DFT results

Within PET-MAD-S 1.6 (machine-learned potential), As3BiTe6 (space group P2_1/m) (remark: without LO-TO splitting) is found to have a top zone-centre optical mode of 206 cm^-1.
AuNTi3 (space group Pm-3m) (biaxially strained by +1% in the (001) plane) was studied in HSE06 (remark: without LO-TO splitting), where its top zone-centre optical mode equals 693 cm^-1.
Within PET-OMat-S (machine-learned potential), MoRhTi2 (space group Fm-3m) (remark: without LO-TO splitting) is found to have a top zone-centre optical mode of 254 cm^-1.
Within r²SCAN, ClCuHgSe (space group Pbam) (remark: without LO-TO splitting) is found to have a top zone-centre optical mode of 275 cm^-1.
CrNb4 (space group C2/m) was studied in PBEsol (remark: without LO-TO splitting), where its top zone-centre optical mode equals 225 cm^-1.
Within r²SCAN+U, MnNa5O4 (space group Pmn2_1) (remark: without LO-TO splitting) is found to have a top zone-centre optical mode of 593 cm^-1.
C8H4MnO4 (space group P2/c) was studied in r²SCAN+rVV10 (remark: without LO-TO splitting), where its top zone-centre optical mode equals 3204 cm^-1.
Within r²SCAN, hcp Re (space group P63/mmc) (remark: without LO-TO splitting) is found to have a top zone-centre optical mode of 114 cm^-1.
MgCd4S3Se2 (space group R3m) was studied in PET-OMAD-S (machine-learned potential) (remark: without LO-TO splitting), where its top zone-centre optical mode equals 309 cm^-1.
Cu3Pd4 (space group R3) was studied in r²SCAN (remark: without LO-TO splitting), where its top zone-centre optical mode equals 225 cm^-1.
Al3Cu4Mo (space group P4/mmm) was studied in SevenNet-0 (machine-learned potential) (remark: without LO-TO splitting), where its top zone-centre optical mode equals 323 cm^-1.
Within PBEsol, Ge4MgSSe4 (space group R3m) (remark: without LO-TO splitting) is found to have a top zone-centre optical mode of 266 cm^-1.
ScAl3N4 (space group R3m) was studied in PBEsol (remark: without LO-TO splitting), where its top zone-centre optical mode equals 805 cm^-1.
Al2LaSi2Y (space group P-3m1) was studied in PET-OMAD-S (machine-learned potential) (remark: without LO-TO splitting), where its top zone-centre optical mode equals 430 cm^-1.
Within r²SCAN, antiperovskite Ba3SnO (space group Pm-3m) (+1.5% uniaxial strain along [001]) (remark: without LO-TO splitting) is found to have a top zone-centre optical mode of 173 cm^-1.
Within PET-OMat-S (machine-learned potential), Ag2Al2Cu2IrNi (space group P-4m2) (remark: without LO-TO splitting) is found to have a top zone-centre optical mode of 263 cm^-1.
Within HSE06, AlTa2V3 (space group P4/mmm) (remark: without LO-TO splitting) is found to have a top zone-centre optical mode of 331 cm^-1.
Bi2Cs2In2S (space group I4/mmm) was studied in PET-MAD-S 1.6 (machine-learned potential) (remark: without LO-TO splitting), where its top zone-centre optical mode equals 213 cm^-1.
dimolybdenum carbide (space group P-31m) was studied in r²SCAN (remark: without LO-TO splitting), where its top zone-centre optical mode equals 667 cm^-1.
Within PBEsol, C2Hf3 (space group P-3m1) (fixed Sc3C2 cell) (remark: without LO-TO splitting) is found to have a top zone-centre optical mode of 555 cm^-1.
Within r²SCAN+U, GeIn2NiO6 (space group R3) (remark: without LO-TO splitting) is found to have a top zone-centre optical mode of 663 cm^-1.
Within HSE06, Cd3SnSe4 (space group I-42m) (+1% uniaxial strain along [100]) (remark: without LO-TO splitting) is found to have a top zone-centre optical mode of 171 cm^-1.
Within PBEsol, Sr2Li2CoO2S2 (space group I4/mmm) (+0.75% uniaxial strain along [001]) (remark: without LO-TO splitting) is found to have a top zone-centre optical mode of 573 cm^-1.
SnGe8C (space group R3m) was studied in PBEsol (remark: without LO-TO splitting), where its top zone-centre optical mode equals 608 cm^-1.
Au4HfSc (space group C2/m) was studied in PET-OMat-S (machine-learned potential) (remark: without LO-TO splitting), where its top zone-centre optical mode equals 226 cm^-1.
Within PBEsol, AlCuIrTa (space group F-43m) (remark: without LO-TO splitting) is found to have a top zone-centre optical mode of 283 cm^-1.
ordered GeSe0.5Te0.5 (space group R3m) (uniaxially strained by +3% along [1-100], zero transverse strain) was studied in rVV10 (remark: without LO-TO splitting), where its top zone-centre optical mode equals 192 cm^-1.
GaAl3N4 (space group P3m1) was studied in PBEsol (remark: without LO-TO splitting), where its top zone-centre optical mode equals 806 cm^-1.
Within PET-OMat-S (machine-learned potential), Fe3Al2Ge (space group P-3m1) (on the lattice of Fe3Al2Si) (remark: without LO-TO splitting) is found to have a top zone-centre optical mode of 392 cm^-1.
Within PBEsol, AlO6Sr2Ti (space group Fm-3m) (remark: without LO-TO splitting) is found to have a top zone-centre optical mode of 774 cm^-1.
Within r²SCAN, MgNa4Se6Si2 (space group C2) (remark: without LO-TO splitting) is found to have a top zone-centre optical mode of 532 cm^-1.
orthorhombic κ-gallium(III) oxide was studied in r²SCAN (remark: without LO-TO splitting), where its top zone-centre optical mode equals 776 cm^-1. In experiments on Ga2O3 (orthorhombic kappa (epsilon), Pna21), the highest zone-centre phonon is 782.3 cm⁻¹ (film, 293 K, polarized micro-Raman).